r2SCAN, harmonic gives C$_2$Na$_6$O$_7$ (space group No. 148) a r2SCAN wavenumber of the lowest Γ-point optical phonon (negative when imaginary) of 80 cm⁻¹, a maximum Γ-point phonon frequency ω$_{max}$ (r²SCAN, no non-analytic term correction) of 1416 cm⁻¹, a lowest r2SCAN phonon frequency at zone-boundary points q = G/2 (negative if imaginary) of 8 cm⁻¹, a frequency of the leading phonon instability in r²SCAN (negative, 0 if no mode is unstable) of 0 cm⁻¹, a highest r2SCAN phonon frequency of 1481 cm⁻¹ and a mean phonon wavenumber at the r²SCAN level of 418 cm⁻¹.

r2SCAN, harmonic predicts that As$_3$SeZr$_2$ (space group No. 99) has a r2SCAN wavenumber of the lowest Γ-point optical phonon (negative when imaginary) of 104 cm⁻¹, a maximum Γ-point phonon frequency ω$_{max}$ (r²SCAN, no non-analytic term correction) of 235 cm⁻¹, a lowest r2SCAN phonon frequency at zone-boundary points q = G/2 (negative if imaginary) of 55 cm⁻¹, a frequency of the leading phonon instability in r²SCAN (negative, 0 if no mode is unstable) of 0 cm⁻¹, a highest r2SCAN phonon frequency of 235 cm⁻¹ and a mean phonon wavenumber at the r²SCAN level of 163 cm⁻¹.

r2SCAN, harmonic predicts that cubic zirconium vanadate (space group No. 205) has a r2SCAN wavenumber of the lowest Γ-point optical phonon (negative when imaginary) of 50 cm⁻¹, a maximum Γ-point phonon frequency ω$_{max}$ (r²SCAN, no non-analytic term correction) of 1046 cm⁻¹, a lowest r2SCAN phonon frequency at zone-boundary points q = G/2 (negative if imaginary) of 10 cm⁻¹, a frequency of the leading phonon instability in r²SCAN (negative, 0 if no mode is unstable) of 0 cm⁻¹, a highest r2SCAN phonon frequency of 1047 cm⁻¹ and a mean phonon wavenumber at the r²SCAN level of 388 cm⁻¹. When ZrV2O7 (Pa-3) is measured, the highest zone-centre phonon is 1023 cm⁻¹ (powder, 295 K, Raman).

r2SCAN, harmonic predicts that AlBaNaO$_6$W (space group No. 129) has a r2SCAN wavenumber of the lowest Γ-point optical phonon (negative when imaginary) of 103 cm⁻¹, a maximum Γ-point phonon frequency ω$_{max}$ (r²SCAN, no non-analytic term correction) of 904 cm⁻¹, a lowest r2SCAN phonon frequency at zone-boundary points q = G/2 (negative if imaginary) of 62 cm⁻¹, a frequency of the leading phonon instability in r²SCAN (negative, 0 if no mode is unstable) of 0 cm⁻¹, a highest r2SCAN phonon frequency of 947 cm⁻¹ and a mean phonon wavenumber at the r²SCAN level of 354 cm⁻¹.

r2SCAN+rVV10, harmonic gives BaC$_2$O$_6$Zn (space group No. 148) a r2SCAN wavenumber of the lowest Γ-point optical phonon (negative when imaginary) of -56 cm⁻¹, a maximum Γ-point phonon frequency ω$_{max}$ (r²SCAN, no non-analytic term correction) of 1418 cm⁻¹, a lowest r2SCAN phonon frequency at zone-boundary points q = G/2 (negative if imaginary) of -43 cm⁻¹, a frequency of the leading phonon instability in r²SCAN (negative, 0 if no mode is unstable) of -56 cm⁻¹ and a highest r2SCAN phonon frequency of 1557 cm⁻¹.

r2SCAN, harmonic gives LiBiS2 (space group R-3m) a r2SCAN wavenumber of the lowest Γ-point optical phonon (negative when imaginary) of 56 cm⁻¹, a maximum Γ-point phonon frequency ω$_{max}$ (r²SCAN, no non-analytic term correction) of 268 cm⁻¹, a lowest r2SCAN phonon frequency at zone-boundary points q = G/2 (negative if imaginary) of 34 cm⁻¹, a frequency of the leading phonon instability in r²SCAN (negative, 0 if no mode is unstable) of 0 cm⁻¹, a highest r2SCAN phonon frequency of 334 cm⁻¹ and a mean phonon wavenumber at the r²SCAN level of 154 cm⁻¹.